First-principles data

We ran r²SCAN+rVV10 shifted to the HSE06 gap on C14H12N2O4Pb (P-1) and found that its real part of the refractive index at 589 nm with the electric field 7° off the a axis is 1.63, its refractive index n for 589 nm light polarised at 28° to the c axis is 2.06 and its real part of the refractive index at 589 nm with the electric field 18° off the b axis is 2.08.
When intermetallic Sr₅Zn₂Ga₅ (C2/m) is calculated with DFT-r2SCAN, the plasma frequency ωp is 3.03 eV, the square root of the mean-square Fermi velocity is 4.03 ×10⁵ m/s, the resistivity–mean free path product (ρλ) is 23.6 ×10⁻¹⁶ Ω m², the ωp,min is 1.99 eV, the maximum plasma frequency is 4.32 eV and the figure of merit ρλ along the optimal transport axis is 12.8 ×10⁻¹⁶ Ω m².
When CaPrMgFeO₆ (P2₁) is calculated with DFT-HSE06 (remark: 4f levels left out), the calculated min. direct gap is 2.64 eV.
When a Zn self-interstitial in ordered inverse spinel dizinc stannate (P4₁22) is calculated with DFT-HSE06 (remark: further charges may be stable), the ε(2+/1+) − Ev is 3.21 eV, the Ec − ε(2+/1+) is 0.11 eV, the ε(1+/0) − Ev is 3.29 eV and the donor ionization energy (1+/0) is 0.03 eV.
When Sc2RhIn (P4/mmm) is calculated with r²SCAN+rVV10, the average volume per atom is 19 Å3/atom.
We ran DFT-PBEsol on AgMgVSO₃ (P1) (remark: without LO-TO splitting) and found that its highest-frequency Γ mode without LO–TO splitting is 833 1/cm.
We ran r²SCAN+rVV10 on TaTe2 (R-3m) (remark: metallic, and in good metals electrons carry most of the heat) and found that its Pugh's ductility index (B/G) is 1.55, its longitudinal acoustic velocity is 2.71 km s⁻¹, its transverse sound velocity is 1.59 km s⁻¹, its average sound speed v_avg is 1.77 km s⁻¹, its θD is 174 K and its minimum lattice contribution to the thermal conductivity is 0.36 W/mK.
When an Al substitutional on In in intermetallic Y₆PtIn₂ (P6̄2m) (1 out of 6) is calculated with DFT-PBEsol, the substitutional energy is 0.4 eV.
When RbK₂RuO₄ (rubidium potassium ruthenium oxide) (I4̄) is calculated with r²SCAN shifted to the HSE06 gap, the calculated absorption threshold measured from the band-gap energy is 0.03 eV, the direct optical absorption coefficient α at λ = 589 nm is 0.00 per μm and the ideal solar cell efficiency η (thickness L = 0.5 μm, direct absorption) is 13.8 %.
We ran r²SCAN+D3(BJ) on SrAs4O6Br2 (I4/mmm) and found that its average volume per atom is 15 Å3/atom.
We ran r²SCAN with HSE06 band edges on crystalline W3Au on amorphous ZrO2 with 4.5 O/nm² between them (remark: a learned potential made the glass; doubtful) and found that its Schottky barrier to the valence band is 3.428 eV.
When Li₂AgUBr₈ (lithium silver uranium bromide) (P1̄) is calculated with r²SCAN+U shifted to the HSE06 gap, the long-wavelength index of refraction is 1.94, the high-frequency relative permittivity is 3.77, the RI at 589 nm is 1.66, the long-wavelength refractive-index anisotropy is 0.143, the birefringence Δn at 589 nm is 0.770 and the direct-transition absorption onset at α = 1 × 10⁴ cm⁻¹ is 1.89 eV.
When Cu₂CdSiSe₂S₂ (C2) is calculated with DFT-r2SCAN, the r2SCAN gap without SOC is 1.07 eV.
We ran r²SCAN+rVV10 on Ge2SeS (R3m) and found that its energy above the convex hull is 96 meV per atom, its cohesion energy is 3.65 eV/atom and its mass density is 4.27 g/cm^3.
We ran DFT-r2SCAN on Sc2PtAg (Fm-3m) and found that its wavelength at the reflectance minimum is 470 nm and its reflectivity at the dip is 22 %.
When C6H18FeHgN4Sb2Se5 (P-1) is calculated with r²SCAN+rVV10, the avg. Bader charge (Se) is -0.72 e.
We ran DFT-HSE06 on ordered Cd₀.₅Zn₀.₅Se₀.₂₅Te₀.₇₅ (Cm) and found that its calculated band-gap energy is 1.5 eV.
When LaZn₂AsN (Cmcm) is calculated with DFT-r2SCAN, the calculated band-gap energy is 0.0 eV.
When wurtzite boron monoarsenide is calculated with HSE06 + spin-orbit coupling, the undoped electrical conductivity over relaxation time at 900 K is 0.00022 ×10¹⁸ per Ω m s.
We ran DFT-r2SCAN on CoPd2Pt5 (I4/mmm) and found that its volume scaling exponent of the magnetic moment is 0.34 and its bulk modulus is 232 GPa.
When CrB4 (Pnnm) is calculated with DFT-r2SCAN, the bare Drude plasma energy is 2.20 eV, the minimum unscreened ħω_p over polarizations is 1.28 eV, the solar absorptance of an opaque sample is 53 %, the fraction of daylight transmitted by a 10-nm-thick film is 26 %, the hyperbolic bandwidth is 0.00 eV and the ⟨ε2^inter⟩ (800–2500 nm) is 20.
When Na3Sr3SbP2 (P-62m) is calculated with r²SCAN+rVV10, the ΔHf is -1.0 eV/atom.
When intermetallic MoAl₃ (Immm) is calculated with DFT-r2SCAN, the small-sphere absorption in water over the 400–700 nm range is 6.5 μm²/μm³ and the small-sphere absorption in water over the 700–1350 nm range is 3.6 μm²/μm³.
When Zn₂OS (I4̄2d) is calculated with r²SCAN+rVV10, the ΔHf is -1.3 eV/atom.
When LaNi2SnSb (P4/nmm) is calculated with DFT-r2SCAN, the interband contribution to ε2 at 3 eV is 11 and the interband contribution to ε2 at 5 eV is 7.3.
When V₁₀Ga₆C (vanadium gallium carbide) (P3̄1m) is calculated with DFT-r2SCAN, the plasma frequency ωp is 2.32 eV, the square root of the mean-square Fermi velocity is 2.09 ×10⁵ m/s, the resistivity–mean free path product (ρλ) is 20.6 ×10⁻¹⁶ Ω m², the ωp,min is 1.78 eV, the maximum plasma frequency is 3.14 eV and the figure of merit ρλ along the optimal transport axis is 12.3 ×10⁻¹⁶ Ω m².
When RaCeS3 (Pnma) is calculated with r²SCAN+rVV10, the calculated min. direct gap is 1.31 eV and the calculated fundamental gap including spin–orbit effects is 1.18 eV.
We ran DFT-r2SCAN on intermetallic Y₃Ru₂Cu (P4/mmm) and found that its plasma frequency ωp is 4.61 eV, its square root of the mean-square Fermi velocity is 5.59 ×10⁵ m/s, its resistivity–mean free path product (ρλ) is 13.9 ×10⁻¹⁶ Ω m², its ωp,min is 4.07 eV, its maximum plasma frequency is 5.54 eV and its figure of merit ρλ along the optimal transport axis is 10.1 ×10⁻¹⁶ Ω m².
When interstitial H in Hf3N4 (C2/m) is calculated with r²SCAN with HSE06 band edges, the donor ionization energy (1+/0) is 0.00 eV.
When 2H-stannic sulfide (P3̄m1) is calculated with r²SCAN and r²SCAN+rVV10, the high-frequency relative permittivity is 6.72, the phonon contribution to the static permittivity is 6.43, the index of refraction is 2.59, the birefringence is 0.462, the optical reflectivity at photon energies below Eg is 0.197 and the electronic polarizability volume is 10.8 Å³ per formula unit. Measurements on it find an electronic permittivity of 7.6 (in the basal plane), a refractive index of 2.72 (CdI2 type, single crystal, at 2100 nm, in the basal plane, 300 K, reflectivity) and a size of the birefringence of 0.69 (CdI2 type, single crystal, at 690 nm).
When intermetallic HfZrNi (Ima2) is calculated with DFT-r2SCAN, the interband contribution to ε2 at 3 eV is 13 and the interband contribution to ε2 at 5 eV is 6.6.
We ran DFT-r2SCAN on NaBiSiS₄ (P4/nnc) and found that its magnetization M is 0.0 μB per atom.